Simulation summary

With r²SCAN+rVV10, we obtain for laitakarite (Bi₄Se₃) a real part of the relative permittivity at 633 nm of 15 and an Im(ε) at 633 nm of 19.
Calculations on the (010) surface plane of CaMgSi₂O₆ diopside (terminated by half a plane of O over Ca, from the bulk band edges) with HSE06 hybrid DFT yield a surface electron affinity of 1.4 eV.
With r²SCAN+rVV10, we obtain for Fm-3m PtIn2(110) on F-43m YPtSb(110) a shortest distance across the interface of 2.74 angstrom and a dipole-induced potential shift at the interface of 0.71 eV.
With r²SCAN+rVV10 shifted to the HSE06 gap, we obtain for CaYAuTe3 in Cmcm a calculated absorption onset relative to the band gap of 0.27 eV, an absorption threshold for vertical transitions at α = 10 μm⁻¹ of 2.46 eV, an absorption coefficient at 589 nm from direct transitions of 5.3 per μm and an ideal solar cell efficiency η (thickness L = 0.5 μm, direct absorption) of 24.5 %.
With r²SCAN+rVV10, we obtain for Sr₅CaTe₆ in C2/m an average on-site IFC (Sr) of 66 N/m, an average on-site IFC (Ca) of 52 N/m and an average on-site IFC (Te) of 68 N/m.
With r²SCAN with HSE06 band edges, we obtain for Ti(Nb) in GeNb₂O₆ in Cc (crystallographic site 4a located at 0.16, 0.25, 0.38) a number of unpaired electrons in the +1 charge state of 0.00, a number of unpaired electrons in the 0 charge state of 1 and a number of unpaired electrons in the -1 charge state of 0.00.
With vdW-DF-C09, we obtain for the (110) surface of Ir2CoPt in P4mm (7.6 Å film) (remark: doubtful) a net magnetic moment μ of 0.4 μ_B/atom.
Calculations on the (111) surface plane of TmPd₆Bi in Fm3̄m (sites: 2) with the study of adsorption in the RPA (on RPBE's orbitals and structures) yield a RPA site-preference energy of CO (top minus best other site) of 0.17 eV.
With r2SCAN meta-GGA, we obtain for GdBe₃As₃ in R3̄ a Néel temperature of 11 K, a MFA critical temperature Tc of 16 K, a ΘCW of 6.7 K, a magnon band width of 2.3 meV and a speed of the fastest magnons of 0.30 km s⁻¹.
Calculations on Rb2PdBr2Cl2 in Pmm2 with r²SCAN+rVV10 yield an electron effective mass of 1.00 m_e.
Calculations on Ca₅Pd₄Ag in P4/mmm with r2SCAN meta-GGA yield a real part of the relative permittivity at 633 nm of -11 and an Im(ε) at 633 nm of 6.6.
With r²SCAN+rVV10, we obtain for PtIr₂Te₆ in C2/m a real part of the relative permittivity at 633 nm of 11 and an Im(ε) at 633 nm of 19.
With r2SCAN meta-GGA, we obtain for Zr₅B₆ in Cmmm a convex hull distance ΔE_hull of 49 meV per atom, an atomization energy per atom of 6.78 eV atom⁻¹ and a density of 6.22 g/cm3.
With HSE06 hybrid DFT, we obtain for ordered Sc₀.₇₅In₀.₂₅N in C2/c (under biaxial strain of +3% in the (001) plane) a calculated direct gap Eg,dir of 2.028 eV.
With r²SCAN + spin-orbit coupling, we obtain for electron transport in AgMg₂AlS₄ in I4̄2m a max. power factor/τ (Seebeck magnitude ≥ 100 μV/K, T = 600 K) of 5.8 ×10¹⁰ W/(m K² s) and a max. power factor/τ (Seebeck magnitude ≥ 100 μV/K, T = 900 K) of 11 ×10¹⁰ W/(m K² s).
With HSE06 hybrid DFT, we obtain for Ra₂ScCuO₄ in P4/mmm a calculated largest energy gap near the Fermi level of 3.664 eV and a calculated E_gap (HOMO-LUMO) of 3.664 eV.
Calculations on SrCuSeF in P4/nmm (under biaxial strain of -0.75% in the (001) plane) with r2SCAN meta-GGA yield an a of 4.024 angstrom, a lattice constant c of 8.925 angstrom, a density of 5.726 g/cm3, a mean NN distance of 2.492 angstrom, a min. Cu–1NN distance of 2.511 angstrom and a maximum first-shell bond length around copper of 2.511 angstrom. In experiments on unstrained SrCuSeF (P4/nmm), a = 4.063, c = 8.842 Å (diffraction).
Calculations on the (112̄2) surface plane of YNb₃O₆ in P6₃22 with r2SCAN meta-GGA (remark: may be polar) yield a γ_surf of 1.9 J/m2.
Calculations on Ag₃UBr₂Cl₆ in C2/m with r²SCAN+U yield a NV (300 K) of 1.1e+20 per cm³, an energy offset ΔE to the next same-spin valence band of 0.02 eV and a magnitude of the VBM offset between spin channels of 0.01 eV.
With r2SCAN meta-GGA, we obtain for CrFe2Ni in Cmm2 an absolute value of eQV_zz/h at the nickel nucleus of 4.03 MHz and a highest Ni NQR frequency of 2.03 MHz.
With r2SCAN meta-GGA, we obtain for the (114) surface plane of Ba₃Au₄Al₄ in Immm a WF of 3.0 eV.
With r2SCAN meta-GGA, we obtain for the (101̄1) surface plane of Ni₃Cu in P6̄m2 (terminated by Ni over Cu) a WF of 4.7 eV.
Calculations on As on S's site in 2H-WS2 in P63/mmc (in the growth that favours it most) with r²SCAN+rVV10 with HSE06 band edges yield an E_form (EF at midgap) of 0.21 eV.
Calculations on HfS₂Br₂ in C2/m with HSE06+D3 yield a calculated band-gap energy of 2.6 eV.